Crystal	Symmetry	Case	Functional	Remark	Result	measured
AlSF7	P-1	-	r²SCAN+rVV10	-	calculated least direct gap 5.64 eV	-
K3CaMn2Br9	P-3m1, #164	-	DFT-HSE06	-	calculated least direct gap 4.91 eV	-
MgRhOsO6	P4_2nm, #102	-	DFT-HSE06	-	calculated least direct gap 0.79 eV	-
CaCoF5	P2_1/c, #14	-	DFT-HSE06	-	calculated least direct gap 4.22 eV	-
K2LiScBr6	Fm-3m, #225	-	DFT-HSE06	-	calculated least direct gap 4.33 eV; calculated band gap with spin-orbit coupling 4.22 eV; calculated least direct gap with spin-orbit coupling 4.22 eV	-
LiCa3OsO6	R-3c, #167	-	DFT-HSE06	-	calculated least direct gap 2.71 eV	-
Li2MgGeCl6	R3, #146	-	DFT-HSE06	-	calculated least direct gap 4.91 eV; calculated band gap with spin-orbit coupling 4.87 eV	-
RbHgPd2F8	P-1, #2	-	DFT-HSE06	-	calculated least direct gap 0.66 eV	-
Ba3Sc2O5I2	I4/mmm, #139	-	DFT-HSE06	-	calculated least direct gap 4.90 eV; calculated band gap with spin-orbit coupling 4.52 eV; calculated least direct gap with spin-orbit coupling 4.54 eV	-
tetragonal Ba2YCu3O6	P4/mmm, #123	-	DFT-r2SCAN	-	calculated least direct gap 0.60 eV	-
BAsSe4	I-4, #82	-	DFT-HSE06	-	calculated least direct gap 1.82 eV; calculated band gap with spin-orbit coupling 1.06 eV	-
BiCrO4	Fddd, #70	-	DFT-HSE06	-	calculated least direct gap 1.80 eV	-
In3AsTe3	Cm	-	r²SCAN+rVV10	-	calculated least direct gap 0.11 eV; calculated band gap with spin-orbit coupling 0.06 eV	-
Sm(SO4)(OH)	P2_1/c, #14	-	DFT-HSE06	4f levels left out	calculated least direct gap 7.77 eV	-
Y2BiGaS6	P2_1/m, #11	-	DFT-HSE06	-	calculated least direct gap 2.85 eV; calculated band gap with spin-orbit coupling 2.31 eV; calculated least direct gap with spin-orbit coupling 2.33 eV	-
BiGaO3	R3c, #161	-	DFT-HSE06	-	calculated least direct gap 4.57 eV; calculated band gap with spin-orbit coupling 4.03 eV; density 8.89 g/cm³; energy above competing phases 74 meV/atom	-
Cs3ScBi2	Ibam, #72	-	r²SCAN+rVV10	-	calculated least direct gap 0.71 eV; calculated band gap with spin-orbit coupling 0.55 eV	-
β-SnSe	-	-	DFT-HSE06	-	calculated least direct gap 0.72 eV	SnSe (Pnma): smallest direct gap 1.3 eV
CH4N3Rb	Pnma, #62	-	DFT-HSE06	-	calculated least direct gap 5.41 eV; calculated band gap with spin-orbit coupling 5.41 eV	-
ZrO2	P4/nbm, #125	-	DFT-HSE06	-	calculated least direct gap 5.78 eV; calculated band gap with spin-orbit coupling 5.69 eV	ZrO2 (monoclinic, P21/c): smallest direct gap 5.3 eV (electron energy loss spectroscopy); ZrO2 (phase not stated): band gap 5.8 eV (indirect)
Cs4AgAuBr2	I4/mmm, #139	-	DFT-HSE06	-	calculated least direct gap 1.86 eV; calculated band gap with spin-orbit coupling 1.77 eV; calculated least direct gap with spin-orbit coupling 1.77 eV	-
RbGa3S5	P2_1/c, #14	-	r²SCAN+rVV10	-	calculated least direct gap 3.13 eV	-
La(SeO3)Cl	Pnma, #62	-	DFT-HSE06	-	calculated least direct gap 6.13 eV; calculated band gap with spin-orbit coupling 6.07 eV	-
RhSiTe3	R-3	-	r²SCAN+rVV10	-	calculated least direct gap 0.87 eV; calculated band gap with spin-orbit coupling 0.31 eV	-
Ga2AlN3	Cmc21	-	DFT-HSE06	-	calculated least direct gap 4.00 eV	Ga2AlN3 (alloy, P63mc): band gap 4.09 eV (film, photoluminescence peak)
monoclinic GaTe	C2/m	on the r2SCAN+rVV10 structure	DFT-HSE06	-	calculated least direct gap 1.70 eV	band gap 1.66 eV (layered, 300 K)
C10H10F3NO7	P-1	-	r²SCAN+rVV10	-	calculated least direct gap 5.02 eV	-
Gd2Si2O7	P21/c	-	DFT-HSE06	-	calculated least direct gap 6.43 eV	-
C6H6N2O8U	Pc, #7	-	r²SCAN+rVV10	-	calculated least direct gap 2.35 eV; calculated band gap with spin-orbit coupling 2.14 eV	-
MgCdSn2As4	I-4, #82	-	DFT-HSE06	-	calculated least direct gap 0.84 eV; calculated band gap with spin-orbit coupling 0.75 eV; calculated least direct gap with spin-orbit coupling 0.75 eV	-
Fr2KLuCl6	Fm-3m, #225	-	DFT-HSE06	-	calculated least direct gap 6.44 eV; calculated band gap with spin-orbit coupling 6.42 eV; calculated least direct gap with spin-orbit coupling 6.42 eV	-
Sr5Cu2N4	P4/ncc	-	DFT-HSE06	-	calculated least direct gap 0.77 eV; calculated band gap with spin-orbit coupling 0.75 eV; calculated least direct gap with spin-orbit coupling 0.75 eV	-